Formula  Space group  Case  Functional  Result  expt.
ClO₈ScTc₂  P3̄m1  -  r2SCAN shifted to the HSE06 gap  refractive index perpendicular to the c axis at 589 nm 2.29; nc(589 nm) 2.27  -
ordered Sc₂Hf₀.₅Ti₀.₅In₃  I4/mmm  (001) in-plane biaxial strain of +2.25%  LDA (VWN)  net spin moment 0.00 Bohr magnetons per atom  -
BaO₇Pu₂Rb₂  I4/mmm  -  r2SCAN  net spin moment 0.00 Bohr magnetons per atom  -
As₄Ni₂Pd₂TiZr₂  Pm  -  r2SCAN  PDOS(EF) of zirconium 4d orbitals per eV per atom of Zr 0.16; PDOS(EF) of titanium 3d orbitals per eV per atom of Ti 0.28; PDOS(EF) of nickel 3d orbitals per eV per atom of Ni 0.15; PDOS(EF) of palladium 4d orbitals per eV per atom of Pd 0.061; PDOS(EF) of arsenic 4s orbitals per eV per atom of As 0.003; PDOS(EF) of arsenic 4p orbitals per eV per atom of As 0.062  -
Bi₃Se₂Te₂  C2/m  -  r2SCAN+rVV10  normalized first moment of the occupied Te 5p projected density of states about EF -3.20 eV; occupation n_4p per Se atom 4.5; normalized first moment of the occupied Se 4p projected density of states about EF -3.58 eV  -
RaSb  P6̄2m  -  r2SCAN+rVV10  mean atoms-in-molecules (AIM) basin volume for Ra 37.7 Å³; mean atoms-in-molecules (AIM) basin volume for Sb 55.2 Å³  -
SiW  P2₁3  -  r2SCAN  DOS within ~0.2 eV of EF 0.543 states/eV per atom  -
Al₂Ti₄Zn₅  P2/m  -  r2SCAN  density 5.53 g/cm^3  -
LaPb(001) surface  I4₁/amd  t_film = 11.0 Å  HSE12  calculated energy gap 0.00 eV  -
K2SrZn2Se3S  P-1  -  HSE06  mean atomic volume 28.0 A^3/atom  -
Cu(NH₃)₅F₂·NH₃  P2₁  -  r2SCAN+rVV10  incompressibility 25 GPa  -
MoSeTe₃Ti  P6̄m2  at the lattice parameters of NbMoSeTe₃  LAK  calculated energy gap 0.00 eV  -
PdAu4In2  I4/mmm  start: r²SCAN  G₀W₀@r2SCAN  τe at 2 eV (G₀W₀) 14.4 fs; inelastic mean free path of electrons at 2 eV from one-shot GW 14.8 nm; G0W0 quasiparticle lifetime of holes 2 eV below the Fermi level 17.4 fs; hot-hole inelastic mean free path λh at 2 eV from one-shot GW 6.7 nm; inelastic mean free path of electrons at 5 eV from one-shot GW 3.9 nm  -
GeS  P212121  -  r2SCAN  mean atomic volume 23.2 A^3/atom  GeS (Pnma): volume = 20.48 Å³/atom (diffraction)
CaO₄Y₂  Cmcm  interstitial H, under the most favorable growth conditions for the defect  r2SCAN with HSE06 band edges  defect formation energy at mid-gap 0.18 eV  -
Ga₃Mg₃Pt  C2/m  -  r2SCAN  D(EF) with spin-orbit interaction 0.26 per eV per atom  -